Computed values

According to r2SCAN, Ag5Pb2O6 (space group P-31m) has a length of lattice vector a of 5.948 Å and a c-axis length of 6.468 Å. In experiments on Ag5Pb2O6 (P-31m), a = 5.932, c = 6.41 Å (hexagonal layered, Kagome silver layers, powder, diffraction).
According to r2SCAN with HSE06 band edges, O on Te's site in Pr2O2Te (space group I4/mmm) (remark: 4f levels left out) has a transition level ε(+2/0) measured from the VBM of 0.59 eV and a transition level ε(+2/0) measured down from the CBM of 1.77 eV.
At the r2SCAN level, La₂Ir₄Ga₃Sb (space group P4̄m2) shows an electric field gradient (EFG) V_zz at lanthanum nuclei of 3.15 ×10²¹ V/m², a lanthanum electric field gradient (EFG) asymmetry parameter of 0.25, a magnitude of C_Q(La) of 15.7 MHz, a highest La NQR frequency of 3.34 MHz, an electric field gradient (EFG) V_zz at antimony nuclei of -5.65 ×10²¹ V/m² and an antimony electric field gradient (EFG) asymmetry parameter of 0.00.
At the r2SCAN and r2SCAN+rVV10 level, Sr₂SeS (space group R3̄m) shows a max. polar LO freq. of 269 1/cm.
At the r2SCAN level, In₂GaAlO₆ (space group Cm) (+0.5% equibiaxial strain in (010)) (remark: doubtful) shows a harmonic mean of the directional hole effective masses of 3.347 m0.
At the rigid-ion Morse (force field) level, MgAl₂O₄ spinel (-1.5% uniaxial deformation along [111]) shows an atomic volume of 9.3 Å3/atom. In the lab, unstrained MgAl2O4 (Fd-3m) shows a volume of 9.87 Å³/atom (diffraction).
At the r2SCAN level, TiRhPt (space group P63/mmc) shows a bulk resistivity times mean free path along the axis where the product is largest of 20.0 ×10⁻¹⁶ Ω m².
At the r2SCAN level, YZn2Ge (space group P4/mmm) (+2.4% biaxial strain in the (001) plane, other dimensions held) shows a density of states within about 0.2 eV of the Fermi energy of 0.281 states/eV per atom, a ⟨v_F⟩ of 9.487 10⁵ m/s, an energy relative to the unstrained structure of 13.54 meV/atom and a mean in-plane stress σ_∥ (positive = tensile) of 4.590 GPa.
At the r2SCAN+rVV10, corrected for spin-orbit coupling level, monoclinic KLuW₂O₈ shows a heat of formation of -2.79 eV/atom.
According to r2SCAN, EuCr₂As₂(001) (space group I4/mmm) (top layer half a plane of Eu, then As) has a scalar surface stress ½ Tr f (positive if tensile) of 0.4 N/m.
According to HSE06, GaAl3P4 (space group P3m1) has a theoretical minimum direct band gap of 2.786 eV.
At the HSE06 with spin–orbit coupling level, valence-band holes in La₃BiO₃ (space group C2/m) shows a thermopower S with 1e+18 carriers/cm³ at 600 K of 594 μV K⁻¹, a thermopower S with 1e+19 carriers/cm³ at 600 K of 397 μV K⁻¹, a thermopower S with 1e+20 carriers/cm³ at 600 K of 214 μV K⁻¹ and a thermopower S with 1e+21 carriers/cm³ at 600 K of 59 μV K⁻¹.
According to r2SCAN, MoO3 (space group Pc) has a hole polaron coupling constant (Froehlich alpha) of 3.58, a binding energy of the hole polaron of 251 meV and a mean LO phonon frequency ω_LO of 67 meV.
According to r2SCAN, La2NiPdGe4 (space group Amm2) has a C44 of 58.3 GPa, a C55 of 59.5 GPa and a C66 of 44.5 GPa.
According to r2SCAN with spin–orbit coupling, TeS₂ (space group C2) has an intrinsic conductivity normalised by the scattering time τ along the axis of highest σ at 600 K of 6.1e-05 ×10¹⁸ per Ω m s, an intrinsic conductivity normalised by the scattering time τ along the axis of highest σ at 900 K of 0.0072 ×10¹⁸ per Ω m s, a relaxation-time-normalized conductivity at 600 K (undoped, second-highest principal value) of 5.6e-05 ×10¹⁸ per Ω m s, a relaxation-time-normalized conductivity at 900 K (undoped, second-highest principal value) of 0.0061 ×10¹⁸ per Ω m s, an intrinsic conductivity per relaxation time σ/τ at 600 K along the least conductive axis of 2.1e-05 ×10¹⁸ per Ω m s and an intrinsic conductivity per relaxation time σ/τ at 900 K along the least conductive axis of 0.0023 ×10¹⁸ per Ω m s.
At the r2SCAN level, Cs₂NiPt₃Ge₄(010) (space group P1) (spin-restricted) shows a surface energy γ of 0.36 J/m².